DFT results

Within r2SCAN, KSbF6 (space group Ia-3) is found to have an electron DOS effective mass of 0.90 m_e, a N$_{c}$ at room temperature of 2.2e+19 cm⁻³, a gap to the next-higher conduction band of 0.79 eV, an effective mass of holes of 35 m_e, a density of states effective mass of holes of 17 m_e and a VB effective density of states at room temperature of 1.7e+21 cm⁻³.
trigonal CHfN$_{3}$Nb$_{3}$ (space group P3m1) was studied in PBEsol, where its intrinsic resistivity at 300 K equals 38.0 μΩ·cm.
Within r2SCAN, the (010) surface of MnP-type WP (space group Pnma) (8.1 Å film) is found to have a surface formation energy of 2.17 J m⁻².
monoclinic GaO$_{9}$P$_{3}$ (space group Cc) was studied in r2SCAN (remark: has imaginary modes), where its frequency of the most unstable phonon mode equals -19 cm⁻¹, its highest phonon frequency ω$_{max}$ equals 1342 cm⁻¹ and its highest long-wavelength LO phonon frequency ω$_{LO}$ equals 1342 cm⁻¹.
Within r2SCAN+rVV10, tetragonal Cl$_{6}$K$_{2}$Nb (space group P4/mnc) is found to have a pressure coefficient of the band gap dE_g/dP of -28.3 meV/GPa, a calculated ∂E$_{g}$/∂(ln V) of 0.53 eV, a calculated volume deformation potential of the minimum direct band gap of 0.53 eV, a d ln M/d ln V of 0.02 and a hydrostatic bulk modulus of 18.7 GPa.
K2AgLaCl6 (space group P21/c) was studied in r2SCAN + SOC, where its r2SCAN+SOC band gap equals 3.87 eV.
Within PBEsol, rhombohedral As$_{4}$In$_{5}$Sb (space group R3m) (pressurized to 1 GPa) is found to have a lowest zone-center optical phonon frequency (negative if imaginary) of 25.95 cm⁻¹.
Within r2SCAN, monoclinic Hf$_{8}$MoPt$_{2}$ (space group C2/m) is found to have a mean Bader basin volume V$_{Bader}$ of Hf of 17.6 Å3, a mean Bader basin volume V$_{Bader}$ of Mo of 27.9 Å3 and a mean Bader basin volume V$_{Bader}$ of Pt of 28.9 Å3.
Within r2SCAN, orthorhombic Cl$_{9}$Mn$_{5}$Te (space group P2$_{1}$2$_{1}$2) is found to have a volume of 22.9 A^3/atom.
Within PBEsol, cubic Cu$_{2}$MgSc (space group Fm$\bar{3}$m) is found to have a lowest zone-center optical phonon frequency (negative if imaginary) of 99.33 cm⁻¹.
tetragonal Co$_{4}$Ge$_{2}$ScSn$_{4}$ (space group I$\bar{4}$2m) was studied in r2SCAN + SOC, where its Co orbital magnetic moment (spin quantization axis along c) equals 0.013 μB, its Sc orbital magnetic moment (spin quantization axis along a) equals -0.001 μB and its Co orbital magnetic moment (spin quantization axis along a) equals 0.015 μB.
Within r2SCAN, trigonal Al$_{2}$OTi$_{6}$ (space group P$\bar{3}$m1) is found to have a partial DOS of Ti 3d states at E$_{F}$ per eV and Ti atom of 0.89, a partial DOS of Al 3p states at E$_{F}$ per eV and Al atom of 0.12 and a partial DOS of O 2p states at E$_{F}$ per eV and O atom of 0.055.
tetragonal Al$_{4}$Au$_{3}$Ba$_{2}$Ga (space group P$\bar{4}$m2) was studied in r2SCAN, where its electric field gradient (EFG) V$_{zz}$ at barium nuclei equals 4.21 ×10²¹ V/m², its η$_{Q}$(Ba) equals 0.51, its Ba quadrupolar coupling constant C$_{Q}$ (absolute value) equals 24.0 MHz, its frequency of the uppermost Ba NQR line equals 12.5 MHz, its electric field gradient (EFG) V$_{zz}$ at gallium nuclei equals -7.50 ×10²¹ V/m² and its η$_{Q}$(Ga) equals 0.00.
monoclinic C$_{4}$H$_{4}$MnN$_{8}$O$_{2}$ (space group P2$_{1}$/c) was studied in r2SCAN+rVV10, where its effective mass m$_{n}$* for electrons 2° away from [101] equals 1.7 m_e, its effective electron mass in the b direction equals 3.3 m_e and its effective mass m$_{n}$* for electrons 3° away from [10$\bar{1}$] equals 31 m_e.
a-S-Se-Ge-Te (27 at.% Se, 13 at.% Ge and 11 at.% Te, balance S) was studied in r2SCAN+rVV10 (remark: a learned potential made the glass; its conductivities tend to be high), where its glass-limit thermal conductivity at room temperature from Cahill's formula equals 0.27 W/(m K), its high-T Cahill-Watson-Pohl minimum thermal conductivity equals 0.27 W/(m K), its longitudinal sound velocity v$_{l}$ equals 2.23 km s⁻¹ and its transverse acoustic velocity equals 1.22 km s⁻¹.
Within r2SCAN+rVV10 with HSE06 band edges, cubic CaS(100) covered by cubic YPd$_{3}$(100) (remark: this method failed a lab check: a barrier's change between two metals on one substrate) is found to have a Φ$_{Bn}$ of 0.90 eV and a Φ$_{Bp}$ of 2.50 eV.
Within r2SCAN, β-V2N (space group P-31m) is found to have a 1D u$_{rms}$(V) at 298 K of 0.055 angstrom and a 1D u$_{rms}$(N) at 298 K of 0.057 angstrom.
cubic Ga$_{2}$NV$_{3}$ (space group P4$_{1}$32) was studied in r2SCAN, where its color coordinate L* equals 76, its CIELAB red-green coordinate a* equals 0.00, its CIELAB b* equals 6 and its chroma C* equals 6.
Within r2SCAN, tetragonal CuTe$_{4}$Y$_{5}$ (space group I4/m) is found to have a compression modulus of 58 GPa.
tetragonal BaIr$_{2}$P$_{2}$ (space group I4/mmm) was studied in PBEsol + SOC, where its λ$_{e}$-ph equals 0.58, its relative contribution of the three lowest phonon branches to λ equals 34 %, its critical temperature for superconductivity equals 2.1 K, its superconducting critical temperature T$_{c}$ (anisotropic calculation) equals 2.2 K, its critical temperature T$_{c}$ estimated with McMillan's equation equals 2.5 K and its Tc (Allen-Dynes) equals 2.5 K. As measured, it has a superconducting temperature of 2.1 K (by resistivity and magnetisation, on a polycrystal).
Within PBEsol, tetragonal MnNd$_{2}$Pb$_{2}$Re (space group P$\bar{4}$m2) is found to have a spin polarization P close to the Fermi level of 66.14 % and a largest atomic spin magnetic moment of 3.055 μB.
tetragonal Au$_{2}$Mg$_{3}$Sn (space group P4/mmm) was studied in r2SCAN, where its intensity reflection coefficient at 450 nm equals 81 %, its intensity reflection coefficient at 550 nm equals 81 %, its intensity reflection coefficient at 633 nm equals 86 % and its intensity reflection coefficient at 650 nm equals 87 %.
triclinic C$_{12}$H$_{10}$Cl$_{2}$ZnN$_{2}$O$_{4}$ (space group P$\bar{1}$) was studied in SevenNet-l3i5+D3(BJ) (machine-learned potential), where its lowest zone-center optical phonon frequency (negative if imaginary) equals 27.87 cm⁻¹.
Within r2SCAN, cubic SnTeZr$_{6}$ (space group Pm$\bar{3}$) is found to have a color coordinate L* of 80, a CIELAB red-green coordinate a* of 0.00, a CIELAB b* of 8 and a chroma C* of 8.
monoclinic K$_{3}$MoO$_{7}$P (space group C2/m) was studied in r2SCAN, where its E$_{form}$ equals -2.38 eV atom⁻¹.
AuAg<sub>8</sub>Te<sub>6</sub> (space group R-3, #148) was studied in r2SCAN+rVV10, where its density of states at the Fermi level equals 0.38 per eV per atom.
Within r2SCAN, rhombohedral CaNiSi$_{2}$ (space group R$\bar{3}$m) is found to have a σ$_{abs}$/V for a small spherical nanoparticle in water at λ = 400–700 nm of 18 μm²/μm³ and a σ$_{abs}$/V for a small spherical nanoparticle in water at λ = 700–1350 nm of 11 μm²/μm³.
Within LDA, monoclinic Ag$_{2}$Ge$_{3}$La$_{2}$Mg$_{2}$Si (space group C2) is found to have an average DOS within approximately ±0.4 eV of the Fermi level of 0.394 states/eV per atom and an energy of mixing ΔE$_{mix}$ (reference states: MgLaAgSi$_{2}$ and MgLaAgGe$_{2}$, both in space group I$\bar{4}$m2) of 2.031 meV atom⁻¹.
Within r2SCAN, Nb4AuSiC2 (space group P-6m2) is found to have an ε′(633 nm) of 1.8 and a dielectric loss factor ε″ at 633 nm wavelength of 21.
Within r2SCAN+U, Sr2GdCu2RuO8 (space group P4/mbm) is found to have a first-neighbor distance r(Cu–O) of 1.92 angstrom, a first-neighbor distance r(Ru–O) of 1.93 angstrom, a first-neighbor distance r(Gd–O) of 2.42 angstrom and a first-neighbor distance r(Sr–O) of 2.69 angstrom.
orthorhombic Al$_{4}$Ba$_{3}$Zn (space group Pmmn) was studied in r2SCAN, where its Ba 5p electron count per atom (filled states) equals 6.0, its E$_{F}$-referenced center of mass of the occupied Ba 5p partial DOS equals -14.14 eV, its Zn 3d electron count per atom (filled states) equals 10, its E$_{F}$-referenced center of mass of the occupied Zn 3d partial DOS equals -7.41 eV, its Al 3p electron count per atom (filled states) equals 2.8 and its E$_{F}$-referenced center of mass of the occupied Al 3p partial DOS equals -1.92 eV.
Within r2SCAN, hexagonal GaO$_{3}$Sc (space group P6$_{3}$cm) (temperature: 300 K) is found to have an intragrain lattice thermal conductivity along a for a grain size of 100 nm of 7.6 W/(m K), a lattice thermal conductivity κ$_{L}$ of an individual 100 nm crystallite along the b axis of 7.6 W/(m K) and a κ$_{L}$ along c in a single 100 nm grain of 7.4 W/(m K).